Simulation summary

| formula | symmetry | system | experiment | functional | result |
|---|---|---|---|---|---|
| DyCuOSe | P4/nmm | - | - | PBEsol, harmonic | PBEsol highest phonon frequency ω_max 596 1/cm; PBEsol minimum phonon frequency ω_min (negative if imaginary, otherwise set to 0) 0 1/cm; wavenumber of the softest Γ-point optical mode from DFT-PBEsol (negative when imaginary) 57 1/cm; harmonic lattice specific heat at 298 K computed with the PBEsol functional 89.6 J/(mol K); PBEsol copper phonon band center 102 1/cm; 1D u_rms (Cu, 298 K, PBEsol) 0.135 Å |
| Sb2TeI2O15 | R3c | element: Sb | - | r²SCAN+rVV10, harmonic | band-edge frequency ratio f_upper/f_lower of the first phononic bandgap calculated with r2SCAN (1 if no gap exists) 1.2; r2SCAN zero-point vibrational energy 77.8 meV atom⁻¹; r2SCAN vibrational entropy at 298 K 314 J/(mol K); r2SCAN Sb-projected mean phonon frequency ⟨ω⟩ 237 1/cm; antimony mean force constant ⟨F⟩ calculated with r2SCAN 544 N/m; r2SCAN rms vibrational amplitude of Sb per Cartesian direction at 0 K 0.028 Å |
| lithium zinc cadmium arsenide (Li2ZnCdAs2) | P-4m2 | - | - | PET-OMAD-S (machine-learned potential) | average linear thermal expansion coefficient at 300 K 18.90 10⁻⁶/K; Grüneisen constant γ at 300 K 1.489; heat capacity at constant pressure (300 K) 141.66 J/(mol K); S(298.15 K) 194.94 J/(mol K) |
| intermetallic ThScIn2Sn4 | P4/mmm | element: Sc | - | PBEsol, harmonic | ratio of upper to lower edge frequency of the lowest phonon band gap (PBEsol, 1 if no gap) 1; PBEsol zero-point energy 18.1 meV atom⁻¹; harmonic lattice entropy at 298 K from PBEsol phonons 368.0 J/(mol K); harmonic lattice specific heat at 298 K computed with the PBEsol functional 195.2 J/(mol K); PBEsol scandium phonon band center 119 1/cm; 1D u_rms (Sc, 298 K, PBEsol) 0.144 Å |
| sodium calcium nitride (NaCa2N6) | I4/mmm | - | - | PET-MAD, harmonic (on a structure that the potential relaxed and DFT didn't) | upper-to-lower edge frequency ratio of the lowest phonon band gap (machine-learning potential, 1 if no gap) 3.29; zero-point energy from a machine-learned potential 71.0 meV atom⁻¹; S_vib (298 K, MLIP) 200.7 J/(mol K); constant-volume heat capacity CV at 298 K (MLIP, harmonic approximation) 177.3 J/(mol K) |
| intermetallic CsSrBi | P4/nmm | element: Cs | - | PET-MAD, harmonic (on a structure that the potential relaxed and DFT didn't) | upper-to-lower edge frequency ratio of the lowest phonon band gap (machine-learning potential, 1 if no gap) 1; zero-point energy from a machine-learned potential 12.9 meV atom⁻¹; S_vib (298 K, MLIP) 166.5 J/(mol K); constant-volume heat capacity CV at 298 K (MLIP, harmonic approximation) 74.1 J/(mol K); centroid of the Cs partial VDOS from a machine-learned force field (MLFF) 45 1/cm; rms displacement of Cs along one axis at 298 K from a machine-learned potential 0.187 Å |
| gallium scandium indium nitride (GaScIn2N4) | R-3m | - | - | PET-OMAD-S (machine-learned potential) | lowest ω_opt(Γ) (< 0 if imaginary) 88.83 1/cm; average linear thermal expansion coefficient at 300 K 12.12 10⁻⁶/K; linear thermal expansion coefficient perpendicular to the c axis at 300 K 10.13 10⁻⁶/K; linear expansion coefficient α∥c at 300 K 16.09 10⁻⁶/K; Grüneisen constant γ at 300 K 2.266; heat capacity at constant pressure (300 K) 168.96 J/(mol K) |
| lithium calcium magnesium germanide (LiCaMg3Ge3) | Pmm2 | element: Ca | - | PBEsol, harmonic | ratio of upper to lower edge frequency of the lowest phonon band gap (PBEsol, 1 if no gap) 1; PBEsol zero-point energy 35.0 meV atom⁻¹; harmonic lattice entropy at 298 K from PBEsol phonons 251.2 J/(mol K); harmonic lattice specific heat at 298 K computed with the PBEsol functional 184.0 J/(mol K); PBEsol calcium phonon band center 117 1/cm; 1D u_rms (Ca, 298 K, PBEsol) 0.127 Å |
| L1₁-ordered PtCu | - | - | - | PBEsol | S(298.15 K) 72.54 J/(mol K) |
| MgZnTe2 | P3m1 | - | - | PET-OMAD-S (machine-learned potential) | S(298.15 K) 162.08 J/(mol K) |
| niobium phosphide | P6_3/mmc | - | NbP (I41md): Sommerfeld coefficient 0.15 mJ/(mol K²) (below 10 K, from the heat capacity, on a single crystal) | PBEsol with the coupling to phonons | Sommerfeld constant γ 3.10 mJ/(mol K²) |
| Ag2GaTe2I | I-4m2 | element: Ag | - | a learned potential, harmonic, on a structure that the potential relaxed and DFT didn't | upper-to-lower edge frequency ratio of the lowest phonon band gap (machine-learning potential, 1 if no gap) 1.11; zero-point energy from a machine-learned potential 19.6 meV atom⁻¹; S_vib (298 K, MLIP) 286.2 J/(mol K); centroid of the Ag partial VDOS from a machine-learned force field (MLFF) 79 1/cm; rms displacement of Ag along one axis at 298 K from a machine-learned potential 0.206 Å |